{"formula": "Chevrel-phase PrMo₆S₈", "xc": "r²SCAN", "remark": "4f moments left out", "total magnetic moment per atom [μB per atom]": 0.00}
{"formula": "Zr₂PdMn₃Al₂", "sg": "P3m1", "case": "+0.8% (101̄0) biaxial strain", "xc": "r²SCAN", "total magnetic moment per atom [μB per atom]": 1.26}
{"formula": "LuSnSbO₆", "sg": "P312", "xc": "HSE06", "total magnetic moment per atom [μB per atom]": 0.00}
{"formula": "CoNi₁₄Ir", "sg": "Amm2", "xc": "r²SCAN", "total magnetic moment per atom [μB per atom]": 0.81}
{"formula": "Fe2Co2Si", "sg": "R-3m", "xc": "GGA-PBEsol", "total magnetic moment per atom [μB per atom]": 1.37}
{"formula": "Fe₃B₄", "sg": "Immm", "xc": "r²SCAN", "total magnetic moment per atom [μB per atom]": 0.00}
{"formula": "La₃FeAlS₇", "sg": "P6₃", "xc": "r²SCAN", "total magnetic moment per atom [μB per atom]": 0.00}
{"formula": "V₂CoPd", "sg": "P4/mmm", "xc": "r²SCAN", "total magnetic moment per atom [μB per atom]": 0.00}
{"formula": "La₂Cu₂O₅", "sg": "Pbam", "xc": "r²SCAN", "total magnetic moment per atom [μB per atom]": 0.00}
{"formula": "copper manganese tin sulfide (Cu₂MnSnS₄)", "sg": "Fmm2", "xc": "AM05", "total magnetic moment per atom [μB per atom]": 0.00, "lab value": "Cu2MnSnS4 (I-42m): saturation moment per atom 0.5875 μB (in a saturating field, 1.4 K, vibrating-sample magnetometry)"}
{"formula": "Mn5Pt", "sg": "Cmmm", "xc": "GGA-PBEsol", "remark": "doubtful", "total magnetic moment per atom [μB per atom]": 0.15}
{"formula": "GaCoF₆", "sg": "R3̄", "case": "+1.5% strain applied along the [0001] axis", "xc": "r²SCAN", "total magnetic moment per atom [μB per atom]": 0.50}